Calculated properties

| Formula | Space group | Case | observed | Theory | Result |
|---|---|---|---|---|---|
| Y3Zn4Sn4 | Immm | - | - | r²SCAN | energy above the hull (EAH) 134 meV per atom; atomisation energy per atom 3.28 eV atom⁻¹; density of states at the Fermi energy 0.29 per eV per atom; γ_band 7.4 mJ/(mol K²); density ρ 6.67 g/cm^3; formation enthalpy with spin-orbit coupling -0.436 eV atom⁻¹ |
| RuCo8 | I4/mmm | - | - | PBEsol+DMFT | γ 96.93 mJ/(mol K²) |
| NiRu3Ga4 | Pmmm | - | - | r²SCAN, harmonic | band-edge frequency ratio f_upper/f_lower of the first phononic bandgap calculated with r2SCAN (1 if no gap exists) 1; r2SCAN-calculated energy of zero-point motion 32.3 meV per atom; S_vib(298 K, r2SCAN) 253.6 J/(mol K) |
| Cu2NiSn | P4/mmm | -4.5% uniaxial strain along [110] | - | PBEsol+DMFT | γ 4.096 mJ/(mol K²) |
| Cu6InO8 | Fm-3m | - | - | r²SCAN | C_V at 50 K 39 J/(mol K); C_V at 100 K 114 J/(mol K); C_V at 200 K 230 J/(mol K); C_V at 298 K 291 J/(mol K); C_V at 600 K 350 J/(mol K); C_V at 1000 K 364 J/(mol K) |
| Cd3BeTe4 | P-43m | - | - | r²SCAN+rVV10 | phonon entropy at 50 K 68.0 J/(mol K); phonon entropy at 100 K 151.2 J/(mol K); phonon entropy at 200 K 264.8 J/(mol K); phonon entropy at 298 K 338.4 J/(mol K); phonon entropy at 600 K 473.6 J/(mol K); phonon entropy at 1000 K 574.4 J/(mol K) |
| SrBr2 | P4/n | - | standard entropy 135.1 J/(mol K) (298 K) | r²SCAN+rVV10 | phonon entropy at 50 K 24.9 J/(mol K); phonon entropy at 100 K 61.5 J/(mol K); phonon entropy at 200 K 108.6 J/(mol K); phonon entropy at 298 K 137.4 J/(mol K); phonon entropy at 600 K 189.3 J/(mol K); phonon entropy at 1000 K 227.4 J/(mol K) |
| YCr6Ge6 | Amm2 | - | YCr6Ge6 (P6/mmm): Sommerfeld coefficient 66 mJ/(mol K²) (at low temperatures, by heat-relaxation calorimetry, on a single crystal) | r²SCAN | energy above the hull (EAH) 0.0 meV per atom; atomisation energy per atom 3.91 eV atom⁻¹; density of states at the Fermi energy 0.31 per eV per atom; γ_band 9.6 mJ/(mol K²); density ρ 6.75 g/cm^3 |
| NiAu4Cu3 | Pmmm | - | - | PBEsol+DMFT | γ 10.920 mJ/(mol K²) |
| LaAu5Al2 | Immm | - | - | r²SCAN | energy above the hull (EAH) 52 meV per atom; atomisation energy per atom 4.10 eV atom⁻¹; density of states at the Fermi energy 0.36 per eV per atom; γ_band 6.88 mJ/(mol K²); density ρ 12.24 g/cm^3; formation enthalpy with spin-orbit coupling -0.589 eV atom⁻¹ |
| cubic SrVO3 | Pm-3m | - | Sommerfeld coefficient 8.2 mJ/(mol K²) (from about 0.5 to 20 K, by heat-pulse calorimetry, on a polycrystal) | PBEsol+DMFT at 600 K, paramagnetic | DMFT mass enhancement 1.65; linear specific-heat coefficient γ (DMFT, per f.u.) 7.8 mJ/(mol K²); largest unscreened (instantaneous) local moment along one axis within DMFT 1.58 μ_B; largest long-lived local moment of the paramagnet along a single axis from dynamical mean-field theory 0.39 μ_B; gap in the paramagnetic DMFT spectral function 0.0 eV |
| FeRhS4 | P2_1/c | (0 1 0)-oriented surface, 8.2 Å film | - | PBEsol+DMFT | γ 10.890 mJ/(mol K²) |
| ilmenite-type NaMnCl3 | - | - | - | r²SCAN+U | C_V at 50 K 39.5 J/(mol K); C_V at 100 K 83.5 J/(mol K); C_V at 200 K 111.5 J/(mol K); C_V at 298 K 118.5 J/(mol K); C_V at 600 K 123.0 J/(mol K); C_V at 1000 K 124.0 J/(mol K) |
| Ba2MnZn2As2O2 | I4/mmm | - | - | r²SCAN | V(300 K) 19.64 A^3/atom; ρ(300 K) 6.03 g/cm^3; B_static 64 GPa; bulk modulus K at T = 0 K 62 GPa; bulk modulus K at room temperature 60 GPa; heat capacity C_p at room temperature 215.1 J/(mol K) |
| HgInAsSe | R3m | - | - | r²SCAN+rVV10 | phonon entropy at 50 K 41.2 J/(mol K); phonon entropy at 100 K 83.2 J/(mol K); phonon entropy at 200 K 141.2 J/(mol K); phonon entropy at 298 K 178.8 J/(mol K); phonon entropy at 600 K 247.2 J/(mol K); phonon entropy at 1000 K 298.0 J/(mol K) |
| Sc2Mn3Ge | P6_3/mmc | - | - | PBEsol+DMFT | γ 15.336 mJ/(mol K²) |
| MoSeS | P-6m2 | - | - | r²SCAN+rVV10 | C_V at 50 K 10.5 J/(mol K); C_V at 100 K 31.5 J/(mol K); C_V at 200 K 56.7 J/(mol K); C_V at 298 K 65.7 J/(mol K); C_V at 600 K 72.3 J/(mol K); C_V at 1000 K 73.8 J/(mol K) |
| ScRh2Bi | Fm-3m | - | - | r²SCAN | energy above the hull (EAH) 115 meV per atom; atomisation energy per atom 4.87 eV atom⁻¹; density of states at the Fermi energy 1.30 per eV per atom; γ_band 12.24 mJ/(mol K²); density ρ 10.89 g/cm^3; formation enthalpy with spin-orbit coupling -0.514 eV atom⁻¹ |
| Cu3ReBr2F6 | C2/m | - | - | r²SCAN | energy above the hull (EAH) 46 meV per atom; atomisation energy per atom 3.75 eV atom⁻¹; density of states at the Fermi energy 0.35 per eV per atom; γ_band 10.0 mJ/(mol K²); density ρ 5.13 g/cm^3; formation enthalpy with spin-orbit coupling -1.482 eV atom⁻¹ |
| HoFe3C2 | P6/mmm | - | - | PBEsol+DMFT | γ 24.042 mJ/(mol K²) |
| ScPt2Cu | I4/mmm | - | - | r²SCAN | energy above the hull (EAH) 38 meV per atom; atomisation energy per atom 5.74 eV atom⁻¹; density of states at the Fermi energy 0.32 per eV per atom; γ_band 3.04 mJ/(mol K²); density ρ 13.59 g/cm^3; formation enthalpy with spin-orbit coupling -0.891 eV atom⁻¹ |
| TaS3 | P2_1/m | - | - | r²SCAN+rVV10 | phonon entropy at 50 K 7.2 J/(mol K); phonon entropy at 100 K 26.0 J/(mol K); phonon entropy at 200 K 67.6 J/(mol K); phonon entropy at 298 K 100.8 J/(mol K); phonon entropy at 600 K 165.6 J/(mol K); phonon entropy at 1000 K 215.6 J/(mol K) |
| CeHf7O16 | P-1 | - | - | r²SCAN | phonon entropy at 50 K 29 J/(mol K); phonon entropy at 100 K 115 J/(mol K); phonon entropy at 200 K 305 J/(mol K); phonon entropy at 298 K 468 J/(mol K); phonon entropy at 600 K 828 J/(mol K); phonon entropy at 1000 K 1121 J/(mol K) |
| CeAl2AmO6 | Imm2 | - | - | r²SCAN+U | density of states at the Fermi energy 0.27 per eV per atom; γ_band 6.5 mJ/(mol K²); density ρ 8.31 g/cm^3 |